SbF3 (Swarts reagent) [Ama2] by r²SCAN → net magnetization 0.00 μB/atom
NaNbO3 (sodium metaniobate) [Pmn21] by HSE06 → theoretical bandgap energy 3.77 eV [experiment: NaNbO3 (Pbcm): band gap = 3.26 eV]
Ir2TaZr(110) surface [P4/mmm], t_film = 10.5 Å by HLE17 → density of electronic states g(E) within roughly 0.2 eV on either side of the Fermi level 1.213 states/eV per atom
OsInCa2O6 [P21/c] by r²SCAN → abs(C_Q) for In 45.9 MHz, In NQR frequency ν_NQR (highest line) 7.46 MHz
TiAg8S6 [Pmn21] by r²SCAN → conduction-band effective mass 0.36 m_e
AlVO4 (aluminium orthovanadate) [P-1], oxygen vacancy defect, on the 2i (0.16, 0.37, 0.67) site by r²SCAN with HSE06 band edges (remark: further charges may be stable) → ZPL energy for electron capture by the +2 charge state 2.61 eV, structural relaxation energy after a defect of charge +2 captures an electron 0.91 eV, average phonon energy for electron capture in charge state +2 77 meV, lower bound on the electron–phonon coupling strength (Huang–Rhys S) for electron capture at defect charge +2 11.9, classical barrier for nonradiative electron capture in the +2 charge state 0.79 eV, emission peak energy for radiative electron capture in charge state +2 1.70 eV
Te2Se [R3m], electron transport by HSE06 with spin–orbit coupling → maximum power factor per unit relaxation time (PF/τ) for Seebeck magnitudes ≥ 100 μV/K at 300 K 1.6 ×10¹⁰ W/(m K² s)
Bi2MgO4 [C2/m], Bi vacancy, in the growth that favours it most by r²SCAN with HSE06 band edges → ΔE_f(q = -3) with the Fermi energy at the VBM 7.03 eV
Sn4K4As2SbP [Cm] by HSE06 → theoretical bandgap energy 0.87 eV
monoclinic hafnium(IV) oxide, complex formed by sulfur replacing oxygen and titanium replacing hafnium by r²SCAN → (2+/4+) charge transition level above the VBM 1.04 eV, (0/2+) charge transition level above the VBM 1.26 eV, (-/0) charge transition level above the VBM 3.35 eV, (2-/-) charge transition level above the VBM 4.35 eV
TiHfCAs [P63mc] by r²SCAN → bulk modulus K 177 GPa
Al3Fe3Mn2 [Immm] by r²SCAN → main component V_zz of the EFG tensor at Mn 1.10 ×10²¹ V/m², electric field gradient asymmetry η at the manganese nucleus 0.11, abs(C_Q) for Mn 8.75 MHz, Mn NQR frequency ν_NQR (highest line) 2.62 MHz
Sc3AsTe3 [P21/m] by r²SCAN+rVV10 → root-mean-square displacement of Sc along one axis at 298 K 0.093 Å, root-mean-square displacement of As along one axis at 298 K 0.080 Å, root-mean-square displacement of Te along one axis at 298 K 0.093 Å
CmH2I [R-3m] by r²SCAN+rVV10 shifted to the HSE06 gap → theoretical absorption threshold measured from the band-gap energy 0.55 eV, direct absorption edge (α = 10 μm⁻¹) 3.52 eV, optical absorption coefficient for vertical transitions at a wavelength of 589 nm 0.00 per μm, ideal solar cell efficiency η (thickness L = 0.5 μm, direct absorption) 3.2 %
ScCsSe2 [P-3m1] by LDA+SOC → hole conductivity effective mass (directional harmonic mean) 0.345 m_e
Zn2Os2LaC [P4/mmm] by r²SCAN → volume 15.9 Å³/atom
C22H22N4 [P-1] by r²SCAN+rVV10 → occupation n_2p per C atom 2.8, occupied C 2p band centre relative to the VBM -4.53 eV, occupation n_1s per H atom 0.7, occupied H 1s band centre relative to the VBM -5.16 eV, occupation n_2p per N atom 3.6, occupied N 2p band centre relative to the VBM -2.86 eV
AmMnBa3S6 [R-3c] by r²SCAN+rVV10 → volume 25.8 Å³/atom
Pd3Fr2Te4 [Fmmm] by r²SCAN+rVV10 → m_e* (DOS) 1.5 m_e, N_c at 300 K 4.6e+19 per cm³, CB1–CB2 separation 0.45 eV, hole effective mass 0.84 m_e, hole DOS mass m_dh 1.7 m_e, effective density of states at the valence band edge at 300 K 5.7e+19 per cm³
CrAsS [P213] by r²SCAN shifted to the HSE06 gap → optical absorption coefficient for vertical transitions at a wavelength of 589 nm 0.00 per μm, ideal solar cell efficiency η (thickness L = 0.5 μm, direct absorption) 15.0 %
C14H19NO3 [P21] by r²SCAN+rVV10 → ⟨q_Bader⟩(C) 0.22 e, ⟨q_Bader⟩(H) 0.10 e, ⟨q_Bader⟩(O) -1.22 e, ⟨q_Bader⟩(N) -1.27 e
AgC2N3 (silver(I) dicyanamide) [Pnma], -1.5% biaxial strain parallel to (001) by PBEsol → volume 15.0 Å³/atom [experiment: unstrained AgC2N3 (Pnma): volume = 14.53 Å³/atom (diffraction)]
film of Ni(111) on YPO4(100) (zircon structure) by r²SCAN+rVV10 with HSE06 band edges → Schottky barrier to the conduction band 3.73 eV
Al3InBSb5 [R3m] by PET-OMat-S (machine-learned potential) → G_Hill 25.07 GPa, Young's modulus E in the Hill approximation 64.48 GPa, elastic stiffness coefficient c11 82.54 GPa, elastic stiffness coefficient c12 32.44 GPa, elastic stiffness coefficient c13 29.88 GPa, elastic stiffness coefficient c33 104.2 GPa
YB12 (yttrium dodecaboride) [Fm-3m], at T = 300 K by r²SCAN (remark: metallic, and in good metals electrons carry most of the heat; the lattice part leaves out scattering by electrons, so may be too high) → κ_e (Wiedemann–Franz, 300 K) 83 W/mK, lattice heat conductivity 30 W/mK, isotopically pure κ_ph 32 W/mK, polycrystalline lattice thermal conductivity (100 nm grain size) 18 W/mK, thermal diffusivity α (lattice only) 12 mm²/s, isochoric heat capacity per unit volume 2.63 MJ/(m³ K), heat-capacity-weighted anharmonic linewidth-to-frequency ratio in percent 0.75 [experiment: thermal conductivity = 27.2 W/(m K) (293 K)]
SnCdK2Cl6 [R3] by r²SCAN+rVV10 → conduction-band effective mass 0.49 m_e
CdSe (cadmium(II) selenide) [R3m], lattice fixed to that of CdS by DD-RSH-CAM → theoretical minimum direct band gap 2.307 eV [experiment: unstrained CdSe (hexagonal, P63mc): band gap = 1.74 eV]
PdS2 (palladium disulfide) [Pnnm] by r²SCAN → ε″ (interband, 3 eV) 9.7, ε″ (interband, 5 eV) 4.2
AuGeTe4 [C2/m], biaxially strained by +2.4% in the (010) plane, cell otherwise fixed by PBEsol (remark: without LO-TO splitting) → top zone-centre optical mode 150 cm⁻¹
SiN2 [Pa-3], +2% axial strain along [111] at fixed cross-section by SevenNet-l3i5 (machine-learned potential) → energy relative to the unstrained structure 6.720 meV/atom, tension-positive uniaxial stress 14.11 GPa
Ta2FeS6 [Cm] by r²SCAN+rVV10 → E_hull 42 meV/atom, cohesive energy 5.41 eV per atom, ρ 6.13 g cm⁻³, spin-orbit-corrected formation energy per atom -0.950 eV per atom
AgSbTeSe [Cm] by r²SCAN+rVV10 → ε″ (interband, 3 eV) 8.0, ε″ (interband, 5 eV) 7.8